Calculated properties

Crystal & Space group & System & Method & Remark & Result & expt. \\
\hline
K$_{2}$LaPu$_{3}$O$_{12}$ & C2/m & - & r²SCAN+U & - & n(K 3p) per atom summed over filled states 6.0; centre of gravity of the occupied K 3p states with respect to the top of the valence band -12.51 eV; n(La 5d) per atom summed over filled states 1.0; centre of gravity of the occupied La 5d states with respect to the top of the valence band -3.19 eV; n(La 4f) per atom summed over filled states 0.2; centre of gravity of the occupied La 4f states with respect to the top of the valence band -1.95 eV & - \\
La$_{2}$Cu$_{2}$Au$_{3}$ & C2/m & - & MACE-MPA-0 (machine-learned potential) & - & ΔH$_{f}$ -0.5 eV per atom & - \\
paraelectric antimony sulphoiodide & - & - & r²SCAN+D3 & - & rigidity modulus μ of the isotropic aggregate 11.6 GPa; isotropic Young's modulus 29.1 GPa; isotropic transverse contraction ratio 0.259; stiffness matrix element C11 29.8 GPa; stiffness matrix element C12 9.3 GPa; stiffness matrix element C13 8.6 GPa & - \\
Na$_{2}$LiAlAs$_{2}$ & Ibam & - & DFT (r2SCAN) & - & ΔE$_{hull}$ 9 meV atom⁻¹; cohesive energy of the solid 2.94 eV per atom; crystal density 3.08 g cm⁻³ & - \\
MgMn$_{4}$O$_{8}$ & R-3m & - & r²SCAN+U & - & Curie point T$_{c}$ 73 K; mean-field critical temperature 149 K; Curie-Weiss temperature θ$_{CW}$ 17 K; magnon bandwidth 47 meV; spin-wave stiffness constant D 59 meV Å²; micromagnetic exchange constant 0.63 pJ/m & - \\
SrCuScTe$_{3}$ & Cmcm & - & Boltzmann equation in r²SCAN+rVV10 & - & fraction of the phonon thermal conductivity carried by interband tunneling at 300 K (r2SCAN BTE) 9.44 %; highest-to-lowest directional ratio of lattice thermal conductivity κ$_{l}$ at 300 K obtained by solving the BTE with r2SCAN force constants 2.61; lattice thermal conductivity along the least conductive direction at 300 K (BTE, r2SCAN) 1.06 W/mK; mean relative phonon linewidth at 300 K (BTE, r2SCAN) 2.91 %; κ$_{l}$,avg (300 K, phonon BTE, r2SCAN) 1.70 W/mK & - \\
Ca$_{8}$Rh$_{2}$Ag & Cm & - & DFT (r2SCAN) & - & 46 component of the elastic stiffness tensor in Voigt notation 1.8 GPa & - \\
Li4P2S6 & P-3m1 & Li vacancy, site 6h at 0.33 0 0.5, in the growth that favours it most & r²SCAN with HSE06 band edges & further charges may be stable & formation energy in the 0 charge state with the Fermi level at the valence band maximum 0.93 eV; formation energy in the -1 charge state with the Fermi level at the valence band maximum 1.50 eV & - \\
RePCl$_{9}$ & P-1 & - & r²SCAN+rVV10 & without LO-TO splitting & highest phonon wavenumber at q = 0 (without LO–TO splitting) 658 cm⁻¹ & - \\
HfZn2 & P63/mmc & - & DFT (r2SCAN) & - & calculated E$_{g}$ 0.0 eV & HfZn2 (cubic Laves, MgCu2 type, Fd-3m): band gap 0 eV (a metal, no gap) \\
Bi (0001)/wurtzite-type AlN (11−20) interface & - & - & r²SCAN+rVV10 & this method failed its lab check & work of interfacial separation per unit area 0.52 J/m2; W$_{adh}$ (upper limit 2 × metal surface energy) 0.52 J/m2; θ$_{c}$ 47 deg & - \\
HfRuCoZn & F-43m & - & DFT (LDA) & - & ΔH$_{f}$ -0.3 eV per atom & - \\
brownmillerite-type Sr$_{2}$In$_{2}$O$_{5}$ & - & under biaxial strain of +1.6% in the (100) plane & SevenNet-l3i5 (machine-learned potential) & - & average volume per atom 16 Å³ per atom & unstrained Sr2In2O5 (Ima2): volume 15.46 Å³/atom (diffraction) \\
MgRhPdZn & F-43m & - & DFT (r2SCAN) & - & 11 component of the elastic stiffness tensor in Voigt notation 210 GPa; 12 component of the elastic stiffness tensor in Voigt notation 116 GPa; 44 component of the elastic stiffness tensor in Voigt notation 85.7 GPa & - \\
cubic CdTe (110) grown on monoclinic SrNb$_{2}$O$_{6}$ (010) & - & - & r²SCAN+rVV10 & - & interface separation energy 0.392 J/m2; shortest distance across the interface 2.37 Å; interfacial dipole shift 0.551 eV & - \\
Hf$_{4}$GaGe$_{7}$ & I-4m2 & - & DFT (r2SCAN) & - & average interband contribution to Im(ε) in the 800–2500 nm range 38 & - \\
NaZnPO4 & P21/c & Pm on Na's site & r²SCAN with HSE06 band edges & further charges may be stable; 4f levels left out & (2+/0) charge transition level above the VBM 4.45 eV; (2+/0) charge transition level below the CBM 1.42 eV & - \\
Sc3Hf2Zr3 & Immm & - & DFT (r2SCAN) & - & interband contribution to ε$_{2}$ at 3 eV 13; interband contribution to ε$_{2}$ at 5 eV 6.0 & - \\
Ca2AlO4 & I4/mmm & - & DFT (r2SCAN) & - & slope of ln(magnetic moment) vs. ln(volume) 0.19; hydrostatic bulk modulus 142 GPa & - \\
C$_{16}$H$_{19}$I$_{3}$N$_{2}$ & C2/m & - & r²SCAN+rVV10 & - & closest C–H contact distance 1.08 Å; C–C nearest-neighbor distance 1.36 Å; closest C–N contact distance 1.36 Å; I–I nearest-neighbor distance 2.92 Å & - \\
Y$_{2}$MgZrO$_{6}$ & P2$_{1}$/c & - & DFT (r2SCAN) & - & principal component of the electric field gradient at the yttrium site -9.15 ×10²¹ V/m²; EFG asymmetry parameter η at the Y site 0.85; principal component of the electric field gradient at the magnesium site 0.97 ×10²¹ V/m²; EFG asymmetry parameter η at the Mg site 0.22; Mg quadrupolar coupling magnitude 4.67 MHz; highest nuclear quadrupole resonance frequency of magnesium 1.39 MHz & - \\
Sc$_{2}$InAl$_{2}$ & Cmmm & - & DFT (r2SCAN) & - & calculated E$_{g}$ 0.0 eV & - \\
CuIn$_{2}$PS$_{2}$ & I-4m2 & interstitial H atom (H$_\text{i}$) & r²SCAN with HSE06 band edges & - & (+/0) charge transition level above the VBM 0.97 eV; (+/0) charge transition level below the CBM 0.01 eV & - \\
La2Pd3AuSn4 & P-4m2 & - & DFT (r2SCAN) & - & partial DOS of La 5d states at E$_{F}$ per eV and La atom 0.71; partial DOS of La 4f states at E$_{F}$ per eV and La atom 0.10; partial DOS of Pd 4d states at E$_{F}$ per eV and Pd atom 0.22; partial DOS of Au 5d states at E$_{F}$ per eV and Au atom 0.10; partial DOS of Sn 5s states at E$_{F}$ per eV and Sn atom 0.057; partial DOS of Sn 5p states at E$_{F}$ per eV and Sn atom 0.39 & - \\